Calculated properties

| compound | space group | method | MLIP-predicted bulk modulus (Reuss average) at 300 K [GPa] | observed |
|---|---|---|---|---|
| Y2WOs3Al8 | Cmcm | a learned potential, Reuss's bound at 300 K, on a structure that the potential relaxed and DFT didn't | 133.3 | - |
| 2H-LiNbS2 | P63/mmc | PET-OMAD, Reuss's bound at 300 K (on a structure that the potential relaxed and DFT didn't) | 74 | - |
| CuPt-ordered InSb0.5As0.5 | R3m | PET-OMAD, Reuss's bound at 300 K (on a structure that the potential relaxed and DFT didn't) | 45 | - |
| Nb5B3C | Cmcm | a learned potential, Reuss's bound at 300 K, on a structure that the potential relaxed and DFT didn't | 254.1 | - |
| Y4Ge3 | I-43d | a learned potential, Reuss's bound at 300 K, on a structure that the potential relaxed and DFT didn't | 73.3 | - |
| LaTe | Fm-3m | PET-OMat, Reuss's bound at 300 K, on a structure that the potential relaxed and DFT didn't | 50.9 | bulk modulus 60.6 GPa |
| Ca5Ge3 | I4/mcm | a learned potential, Reuss's bound at 300 K, on a structure that the potential relaxed and DFT didn't | 39.3 | - |
| columbite-type ZnV2O6 | - | a learned potential, Reuss's bound at 300 K, on a structure that the potential relaxed and DFT didn't | 149.1 | ZnV2O6 (monoclinic ambient phase, C2/m): bulk modulus 129 GPa (300 K, high-pressure synchrotron powder XRD) |
| Li2Tm2Ag4Zn | C2/m | a learned potential, Reuss's bound at 300 K, on a structure that the potential relaxed and DFT didn't | 60.8 | - |
| hübnerite (MnWO4) | - | a learned potential, Reuss's bound at 300 K, on a structure that the potential relaxed and DFT didn't | 136.4 | bulk modulus 131 GPa (single crystal, high-pressure single-crystal diffraction of Macavei and Schulz) |
| K4OBr2 | C2/m | PET-MAD, Reuss's bound at 300 K, on a structure that the potential relaxed and DFT didn't | 11.7 | - |
| MgIr2Ga | Fm-3m | a learned potential, Reuss's bound at 300 K, on a structure that the potential relaxed and DFT didn't | 198 | - |
| YCu3Te3 | R-3 | a learned potential, Reuss's bound at 300 K, on a structure that the potential relaxed and DFT didn't | 50.2 | - |
| ordered Hf0.5Ti0.5C | R-3m | PET-OMAD, Reuss's bound at 300 K (on a structure that the potential relaxed and DFT didn't) | 230 | - |
| MoSbO5F | Cc | PET-OMAD, Reuss's bound at 300 K (on a structure that the potential relaxed and DFT didn't) | 74 | - |
| MgPd6CuB | F-43m | a learned potential, Reuss's bound at 300 K, on a structure that the potential relaxed and DFT didn't | 158.5 | - |
| Zr5Ga3H | P63/mcm | a learned potential, Reuss's bound at 300 K, on a structure that the potential relaxed and DFT didn't | 113.4 | - |
| La4Ge3 | I-43d | a learned potential, Reuss's bound at 300 K, on a structure that the potential relaxed and DFT didn't | 56.8 | - |
| NaHfZr2N4 | Cmmm | a learned potential, Reuss's bound at 300 K, on a structure that the potential relaxed and DFT didn't | 208.6 | - |
| SrBrCl | P-62m | PET-OMAD, Reuss's bound at 300 K (on a structure that the potential relaxed and DFT didn't) | 34 | - |
| TiP2S7 | Fdd2 | a learned potential, Reuss's bound at 300 K, on a structure that the potential relaxed and DFT didn't | 10.2 | - |
| Zr3Nb2Si3C | P63/mcm | a learned potential, Reuss's bound at 300 K, on a structure that the potential relaxed and DFT didn't | 176.9 | - |
| MnCrO4 | Cmmm | PET-OMat, Reuss's bound at 300 K, on a structure that the potential relaxed and DFT didn't | 176.8 | - |
| Tm4IrHg3 | P4/mmm | a learned potential, Reuss's bound at 300 K, on a structure that the potential relaxed and DFT didn't | 85.9 | - |